Simulation summary

formula & symmetry & system & expt. & theory & remark & result \\
\hline
zinc-blende magnesium selenide & - & Mg-site Co & - & r2SCAN+rVV10 with HSE06 band edges & further charges may be stable & no. of unpaired electrons for defect charge +1 4; no. of unpaired electrons for defect charge 0 3; no. of unpaired electrons for defect charge -1 2 \\
Al2TeSe4 & I4/m & at 1 GPa & - & MS2 & - & calculated electronic band gap 1.7 eV \\
hexagonal B4CaSc & No. 191 & - & - & HSEsol+SOC & - & lowest ω_opt(Γ) (< 0 if imaginary) 211.8 cm-1 \\
Hf3Zr2TaN6 & C2/m & - & - & r2SCAN meta-GGA & - & unscreened free-carrier plasma energy ħω_p 7.02 eV; lowest unscreened intraband plasma energy over electric-field directions 6.37 eV; lowest plasmon frequency 3.69 eV; width of the transparency window above the plasmon 0.00 eV; localized surface plasmon resonance quality factor −ε1/ε2 at 633 nm 4.0; total solar absorptance of an opaque surface 13 % \\
monoclinic CaGe3Pt2 & No. 12 & - & - & r2SCAN meta-GGA & - & N(EF) including spin-orbit coupling 0.32 per eV per atom \\
orthorhombic ClNb3O7 & No. 62 & - & - & r2SCAN meta-GGA & - & electron DOS mass mde 1.0 m0; effective density of states for electrons at T = 300 K 2.5e+19 cm⁻³; splitting between the lowest and second-lowest conduction bands 0.00 eV; effective mass (holes) 6.1 m0; mh* (DOS) 6.6 m0; valence band effective density of states Nv at 300 K 4.2e+20 cm⁻³ \\
In2Se3-tet on SnS2 & - & - & - & r2SCAN+rVV10 with HSE06 band edges & this method failed a lab check: barrier for holes & band offset VBM(SnS2) − VBM(In2Se3-tet) -1.87 eV \\
orthorhombic CuMo5 & No. 65 & - & - & optB86b-vdW & - & electronic density of states near the Fermi level (within about 0.2 eV) 1.089 states/eV per atom \\
NiGe2 & I4/mcm & - & - & r2SCAN meta-GGA & - & calculated electronic band gap 0.0 eV \\
orthorhombic As3CsMg2Zn2 & No. 47 & - & - & HSE06 hybrid DFT & - & calculated largest spacing between adjacent energy levels near the Fermi level 1.445 eV; calculated occupied-unoccupied gap 1.445 eV \\
AuGaS2 & Ibam & - & - & r2SCANh & - & magnetic moment per atom 0.0 μ_B/atom \\
tetragonal Mg4OP2 & No. 139 & - & - & DFT (PBEsol) & - & bulk modulus K 88 GPa \\
hexagonal La5Pb3Zn & No. 193 & - & - & r2SCAN meta-GGA & metallic, and in good metals electrons carry most of the heat & Pugh's ratio B/G 2.29; longitudinal acoustic velocity 3.12 km s⁻¹; sound velocity vT (shear mode) 1.64 km s⁻¹; mean sound speed 1.83 km s⁻¹; TD 171 K; minimum phonon thermal conductivity 0.35 W/(m K) \\
trigonal As2Se3 (arsenic selenide) & No. 163 & - & - & r2SCAN+rVV10 & - & ε1 at 633 nm 23; Im(ε) at 633 nm 32 \\
SnC & P42/mnm & - & - & MACE-MPA-0 (machine-learned potential) & - & volume 17 Å³/atom \\
tetragonal AgFeHf2 & No. 123 & - & - & r2SCAN meta-GGA & - & reflectivity (450 nm) 48 %; reflectivity (550 nm) 46 %; reflectivity (633 nm) 48 %; reflectivity (650 nm) 48 % \\
IrSbTe & P213 & Te vacancy & - & r2SCAN with HSE06 band edges & further charges may be stable & zero-phonon line energy E_ZPL for capture of an electron by the defect with charge +1 0.71 eV; lattice relaxation energy for electron capture by the +1 charge state 0.13 eV; avg. phonon energy (e⁻ capture at q = +1) 11 meV; lower limit of the Huang-Rhys parameter for electron capture at q = +1 12.1; classical electron capture barrier for charge state +1 0.67 eV; luminescence peak if a centre of charge +1 captures an electron radiatively 0.59 eV \\
tetragonal CeIr2Sn2 & No. 129 & - & - & r2SCAN meta-GGA & - & n(Sn 5s) per atom summed over filled states 1.3; occupied Sn 5s band centre relative to EF -8.13 eV; n(Sn 5p) per atom summed over filled states 2.6; occupied Sn 5p band centre relative to EF -3.54 eV \\
Fm-3m DyH2(110) on Ia-3 Gd2O3(110) & - & - & - & r2SCAN+rVV10 & - & minimum interfacial distance 2.17 angstrom; potential step due to the interface dipole 0.66 eV \\
hexagonal Ge2PdTi6 & No. 189 & - & - & r2SCAN meta-GGA & - & volume dependence of the magnetic moment, ∂ln m/∂ln V 3.86; bulk modulus 132 GPa \\
monoclinic C4H8Br2CuN2O4 & No. 15 & - & - & r2SCAN+rVV10 & - & abs(CQ) for Cu 62.5 MHz; highest Cu NQR frequency 31.6 MHz; EFG Vzz (Br) 26.4 ×10²¹ V/m²; electric field gradient asymmetry η at the bromine nucleus 0.10; abs(CQ) for Br 197 MHz; highest Br NQR frequency 98.6 MHz \\
tetragonal HfPtRuSi2 (100) & No. 119 & 5.9-Å-thick slab & - & HSE06 hybrid DFT & - & electronic density of states near the Fermi level (within about 0.2 eV) 0.411 states/eV per atom \\
cubic FeGaMn2 & No. 225 & - & - & r2SCAN meta-GGA & - & bulk modulus K 110 GPa \\
trigonal AlFe8Zr3 & No. 156 & - & - & r2SCAN meta-GGA & - & Zr 4d partial density of states at the Fermi level per eV per Zr atom 0.37; Fe 3d partial density of states at the Fermi level per eV per Fe atom 0.40; Al 3p partial density of states at the Fermi level per eV per Al atom 0.27 \\
Ga2AsP(100) (P-4m2) [zincblende (110)] deposited on BaHfN2(001) (P4/nmm) & - & - & - & r2SCAN+rVV10 with HSE06 band edges & - & band offset VBM(Ga2AsP) − VBM(BaHfN2) -0.98 eV; band offset CBM(Ga2AsP) − CBM(BaHfN2) -1.36 eV \\
TiNiZn2 & F-43m & - & - & r2SCAN meta-GGA & - & transport spin polarization (negative if minority spins dominate) 0.00 %; smallest principal plasma frequency 2.89 eV; max. eigenvalue of the ωp tensor 2.89 eV; bulk resistivity times mean free path, ρ0λ 19.7 10⁻¹⁶ Ω m²; ρλ along the best axis 19.7 10⁻¹⁶ Ω m²; ρλ along the worst axis 19.7 10⁻¹⁶ Ω m² \\
tetragonal Ba2IrRuSi2 & No. 115 & - & - & r2SCAN+rVV10 & - & volume 28 Å³/atom \\
LaNi2(111) (Fd-3m)/CoB(001) (Pnma) interface & - & - & - & r2SCAN+rVV10 & - & minimum interfacial distance 2.04 angstrom \\
monoclinic CsRh5S8 & No. 12 & temperature: 600, bands: hse06, carriers: holes, doping: 19 & - & strained cells' levels (r2SCAN, without spin-orbit coupling) & - & hole deformation potential 1.0 eV \\
monoclinic BiP2Sc6Te3 & No. 12 & - & - & r2SCAN meta-GGA & - & volume 23 Å³/atom \\
tetragonal PSU & No. 129 & - & volume 19.34 Å³/atom (diffraction) & DFT (PBEsol) & - & volume 18 Å³/atom \\
monoclinic AuI5Np & No. 15 & - & - & r2SCAN+rVV10 & - & volume 41 Å³/atom \\